Simulation summary

## AlLuO3 (space group Imma)
PBEsol results
remark: without LO-TO splitting
highest zone-center phonon: 757 cm⁻¹

## H42Si58 glass (1.776 g/cc)
r2SCAN+rVV10 results
remark: a learned potential made the glass
Cahill-Pohl minimum thermal conductivity at 300 K: 0.96 W/(m K)
Cahill-Pohl minimum thermal conductivity at high temperature: 1.1 W/(m K)
longitudinal speed of sound: 5.73 km/s
transverse speed of sound: 3.25 km/s

## GeHfMgO5 (space group Cmc21)
r²SCAN results
mean electronic relative permittivity: 3.593
long-wavelength refractive index (mean over directions): 1.895

## IrMnPtRh (space group Pmmm)
r²SCAN results
largest spin moment within a sphere: 3.77 μB

## Ag4Te (space group I4/m)
r²SCAN results
absorption of a small sphere in water (400 to 700 nm): 17 μm²/μm³
absorption of a small sphere in water (700 to 1350 nm): 5.6 μm²/μm³

## C12H12BIN8Pb (space group P-1)
r2SCAN+rVV10 shifted to the HSE06 gap results
refractive index at 589 nm (at 29° from c): 1.81
refractive index at 589 nm (at 51° from b): 1.84
refractive index at 589 nm (at 43° from b): 1.90

## Ca2ZnN2 (space group I4/mmm), neutral Zn vacancy, Zn-rich
r²SCAN results
formation energy: 2.91 eV

## HfSi2 contact on Si(001), with Y segregation
r2SCAN with HSE06 band edges results
remark: this method failed its lab check
electron barrier: 0.31 eV
hole barrier: 0.81 eV

## hexagonal ZrB2(0001)/tetragonal Cu2CdSiTe4(103) interface
r2SCAN+rVV10 with HSE06 band edges results
remark: this method failed a lab check: a barrier's change between two metals on one substrate
electron barrier: 0.82 eV
hole barrier: 0.32 eV

## HfMgNi4 (space group F-43m)
r²SCAN results
bulk modulus: 172 GPa

## NP3S3Y8 (space group R-3m)
r²SCAN results
states at the Fermi level per eV per atom of its element (Y 4d): 0.78
states at the Fermi level per eV per atom of its element (P 3p): 0.096
states at the Fermi level per eV per atom of its element (N 2p): 0.040
states at the Fermi level per eV per atom of its element (S 3p): 0.079

## BiCaO6Ta (space group P-31c)
r2SCAN shifted to the HSE06 gap results
onset of direct absorption at 1 per μm: 3.44 eV
calculated onset above band gap: 0.27 eV
onset of direct absorption at 10 per μm: 3.85 eV
direct absorption at 589 nm: 0.00 per μm
efficiency of an ideal solar cell 0.5 μm thick by direct absorption: 1.5 %

## In6Ir (space group P4/mmm)
PBEsol results
calculated band gap: 0.00 eV

## N2ScY (space group P4/mmm)
r²SCAN results
distance to the next valence band: 0.00 eV

## CaCl5RbZn (space group C2/c)
r2SCAN+rVV10 results
quadrupole coupling size (Ca): 3.23 MHz
highest NQR line (Ca): 0.687 MHz
field gradient Vzz (Zn): -1.32 ×10²¹ V/m²
field gradient's asymmetry (Zn): 0.72
quadrupole coupling size (Zn): 3.90 MHz
highest NQR line (Zn): 1.08 MHz

## C3Cr4Sc2Si3 (space group C2/c)
r²SCAN results
elastic constant (C46): 0.2 GPa

## CaMn7O12 (space group Im-3)
r2SCAN+U results
shear modulus: 79.5 GPa
Young's modulus: 210 GPa
Poisson ratio: 0.32
density: 5.08 g/cm³
hydrostatic bulk modulus: 198 GPa
universal anisotropy index: 0.06
observed: CaMn7O12 (rhombohedral quadruple perovskite, R-3): bulk modulus 190 GPa (single crystal, 300 K, high-pressure single-crystal XRD)

## Sc2Te3 (space group R-3c)
PET-MAD-S 1.6 (machine-learned potential) results
lowest optical phonon at the zone centre (negative if imaginary): 57.13 cm⁻¹
mean lattice thermal conductivity at 300 K: 3.692 W/(m K)
lattice thermal conductivity across the c axis at 300 K: 3.104 W/(m K)
lattice thermal conductivity along the c axis at 300 K: 4.869 W/(m K)
mean lattice thermal conductivity at 300 K with a single isotope of each element: 3.754 W/(m K)

## O60In40 glass, holes trapped by the film itself, mean over sites
HSE06 results
remark: this method missed its lab check; a learned potential made the glass; often inside a band
vertical level above valence band (charge +1 to 0): 2.17 eV
vertical level below conduction band (charge +1 to 0): -0.05 eV

## F6PdTa (space group I4/mmm)
r²SCAN results
field gradient Vzz (Ta): 12.3 ×10²¹ V/m²
field gradient's asymmetry (Ta): 0.00
quadrupole coupling size (Ta): 943 MHz
highest NQR line (Ta): 202 MHz

## Y2MgRh4Ge3 (space group P-4m2)
r²SCAN results
interband ε2 (0.5 eV): 61
interband ε2 (0.75 eV): 39
interband ε2 (1 eV): 34
interband ε2 (1.25 eV): 25
interband ε2 (1.5 eV): 18
interband ε2 (2 eV): 15

## CsO7P2Ti (space group P21/c)
r2SCAN+U results
gap slope with pressure: -7.5 meV/GPa
calculated gap slope with log volume: 0.44 eV
calculated least direct gap slope with log volume: 0.61 eV
log moment slope with log volume: 0.05
hydrostatic bulk modulus: 57.7 GPa

## Cr2Ni2AgAu3 (space group Fmmm)
r²SCAN results
volume: 15.0 Å³ per atom

## CoF5Ru (space group C2/c)
r2SCAN+U shifted to the HSE06 gap results
calculated onset above band gap: 0.05 eV
onset of direct absorption at 10 per μm: 4.17 eV
direct absorption at 589 nm: 0.00 per μm
efficiency of an ideal solar cell 0.5 μm thick by direct absorption: 4.3 %